PdF$_5$ [C2/c] by PBEsol+DMFT → largest persistent d-electron local moment in the paramagnet 0.561 Bohr magnetons, largest instantaneous d-shell magnetic moment 1.319 Bohr magnetons
Ca2GaRhO5 [Cmc21] by r²SCAN → mean atoms-in-molecules (AIM) charge on Ca 1.58 e, mean atoms-in-molecules (AIM) charge on Ga 1.91 e, mean atoms-in-molecules (AIM) charge on Rh 1.26 e, mean atoms-in-molecules (AIM) charge on O -1.26 e
BaPt$_3$Cu$_2$ [P6/mmm] by HSE → stiffness matrix element C33 229.7 GPa, stiffness matrix element C44 54.86 GPa, polycrystalline Poisson's ratio ν (Hill average) 0.294, longitudinal wave velocity of the polycrystalline aggregate 4.038 km s⁻¹, polycrystalline transverse sound velocity 2.180 km s⁻¹, Debye temperature (elastic) 275.7 K
chalcopyrite copper gallium telluride [I-42d] by HSE → calculated minimum vertical gap between the valence and conduction bands 1.40 eV, calculated fundamental gap including spin–orbit effects 1.14 eV [experimental value: band gap 1.23 eV (chalcopyrite), band gap 1.2 eV (chalcopyrite, 300 K)]
GdWN$_3$ [P2$_1$/m] by r²SCAN → shear modulus G 56.1 GPa, tensile modulus 148 GPa, Poisson ratio 0.32, theoretical density 8.05 g/cm3, bulk modulus 131 GPa, universal anisotropy factor A$_U$ 0.75
Pt$_2$Cu$_5$Au [I4/mmm] by r²SCAN (remark: metallic, and in good metals electrons carry most of the heat) → electronic thermal conductivity LσT at 300 K (Wiedemann–Franz) 230 W/m·K, bulk/shear modulus ratio 3.14, longitudinal elastic wave velocity (v$_l$) 4.35 km s⁻¹, speed of sound (transverse waves) 2.06 km s⁻¹, v$_m$ 2.32 km s⁻¹, Θ$_D$ 291 K, minimum lattice thermal conductivity κ$_{min}$ 0.84 W/m·K
Hg3CdS4 [Pmn21], S on Cd's site by r2SCAN+rVV10 with HSE06 band edges (remark: further charges may be stable) → unpaired electron count at charge +2 0.00, unpaired electron count at charge +1 1, unpaired electron count at charge 0 0.00
BaPdO$_2$ [Cmcm] by r²SCAN → bandgap pressure coefficient α$_P$ 6.8 meV/GPa, calculated derivative of the band gap with respect to ln V -0.49 eV, calculated a$_V$ (lowest direct gap) -0.48 eV, bulk modulus 72.2 GPa
SrMgRh$_2$Ga$_2$ [P-3m1] by r²SCAN → magnitude of C$_Q$(Ga) 13.6 MHz, highest ν$_{NQR}$(Ga) 6.81 MHz
Sr$_3$Au$_4$Sb$_4$ [Immm] by r2SCAN+rVV10 → CIE L* 72, CIE a* -1, CIELAB b* 2, chroma in the CIE L*a*b* colour space 2
SrCu$_9$Si$_2$ [I4$_1$/amd] by r²SCAN → CIE L* 78, CIE a* 8, CIELAB b* 1, chroma in the CIE L*a*b* colour space 9
MnFe$_2$I$_8$ [C2/m] by r2SCAN+U+rVV10 → cell volume per atom 38.1 A^3/atom
BiMg$_2$O$_2$(PO$_4$) [Pnma] by r²SCAN → dω/dP of the highest-frequency phonon 5.1 cm-1/GPa, mode Grüneisen parameter of the highest-frequency phonon 0.42, minimum mode Grüneisen parameter for frequencies at or above 50 cm-1 -4.2, bulk modulus 95 GPa
monoclinic hafnium oxide by r²SCAN → calculated minimum vertical gap between the valence and conduction bands 4.61 eV [experimental value: smallest direct gap 5.61 eV (monoclinic, powder, 300 K, diffuse reflectance)]
HgCd$_2$Se$_3$ [Cc], T = 300 K by r2SCAN+rVV10 → 50% quantile of the κ$_L$-weighted phonon frequency distribution 26 cm-1, 90% quantile of the κ$_L$-weighted phonon frequency distribution 91 cm-1
FeNi$_5$Rh$_4$ [C2/m] by r²SCAN → Fe local moment 3.26 Bohr magnetons
C$_{28}$H$_{46}$Pb [P-1] by r2SCAN+rVV10 → n(Pb 6s) per atom summed over filled states 2.0, occupied Pb 6s band centre relative to the VBM -6.43 eV, n(Pb 6p) per atom summed over filled states 1.3, occupied Pb 6p band centre relative to the VBM -1.79 eV, n(C 2p) per atom summed over filled states 3.2, occupied C 2p band centre relative to the VBM -5.48 eV
Pd3Ag2Al [Cmmm] by r²SCAN → n(Pd 4d) per atom summed over filled states 9.4, mean energy of the filled palladium 4d states measured from the Fermi level -2.89 eV, n(Ag 4d) per atom summed over filled states 9.8, mean energy of the filled silver 4d states measured from the Fermi level -4.49 eV, n(Al 3p) per atom summed over filled states 2.1, mean energy of the filled aluminum 3p states measured from the Fermi level -4.10 eV
α-quartz germanium dioxide, Si-Y pair (Si$_\text{Ge}$–Y$_\text{Ge}$) by r²SCAN (remark: Si_Ge–Y_Ge can rearrange into a lower defect; Y_Ge can rearrange into a lower defect) → E$_b$ (Si$_\text{Ge}^{0}$ + Y$_\text{Ge}^{0}$ ⇌ (Si$_\text{Ge}$-Y$_\text{Ge}$)$^{0}$, > 0 is attractive) 0.10 eV, E$_b$ (Si$_\text{Ge}^{0}$ + Y$_\text{Ge}^{-1}$ ⇌ (Si$_\text{Ge}$-Y$_\text{Ge}$)$^{-1}$, > 0 is attractive) 0.06 eV
chalcopyrite zinc silicon nitride, T = 300 K by r²SCAN → 50% quantile of the κ$_L$-weighted phonon frequency distribution 70 cm-1, 90% quantile of the κ$_L$-weighted phonon frequency distribution 129 cm-1
Ca$_5$Zn$_2$Ga [I4/mcm] by r²SCAN → g(E$_F$) 0.59 per eV per atom
laurionite-type strontium hydroxide iodide by r²SCAN → mean vibrational wavenumber of the Sr sublattice 113 cm-1, mean vibrational wavenumber of the O sublattice 355 cm-1, mean vibrational wavenumber of the H sublattice 1554 cm-1, mean vibrational wavenumber of the I sublattice 63 cm-1
C$_{13}$H$_{15}$FN$_2$O$_2$ [C2/c] by r2SCAN+rVV10 → zz component of the O electric-field-gradient tensor in its principal axis system -12.9 ×10²¹ V/m², O-site field-gradient asymmetry parameter 0.89, magnitude of C$_Q$(O) 7.97 MHz, highest ν$_{NQR}$(O) 2.15 MHz, zz component of the F electric-field-gradient tensor in its principal axis system 0.50 ×10²¹ V/m², F-site field-gradient asymmetry parameter 0.07
Ba$_2$SeO$_5$ [I4mm] by r2SCAN shifted to the HSE06 gap → RI at 589 nm (polarization ⊥ c) 1.84, real part of the refractive index for E ∥ c at 589 nm 1.78
YbPt$_2$Si$_2$ [I4/mmm] by r²SCAN (remark: elastically unstable) → theoretical density 12 g/cm3
La2AgPdO6 [P-1] by r²SCAN → E$_f$ -2.08 eV atom⁻¹
wurtzite aluminum nitride, Au$_\text{i}$ migration, +1 charge state by HSE → ΔE$_m$ for migration in the (0 0 1) plane 1.12 eV
Rb2AgCuF6 [Fm-3m] by r2SCAN+U → energy above the convex hull 14 meV atom⁻¹, theoretical density 4.99 g/cm3
LaIrGe$_2$Sn [I4mm] by GGA-PBEsol (remark: without LO-TO splitting) → highest-frequency Γ mode without LO–TO splitting 253 cm-1
SrAgCrF6 [P21/c] by r2SCAN+U → m$_e$* 1.00 m0
Ho$_2$SiAt$_2$ [R-3m] by r2SCAN+rVV10 shifted to the HSE06 gap (remark: 4f levels left out) → calculated E$_{onset}$ − E$_g$ 0.50 eV, E$_{onset}$ (direct absorption, α = 10/μm) 0.92 eV, photovoltaic efficiency limit of a 0.5 μm film from direct optical transitions 6.2 %
Ba$_2$Pt$_3$Zn$_6$ [P-62m] by r²SCAN → cell volume per atom 21.0 A^3/atom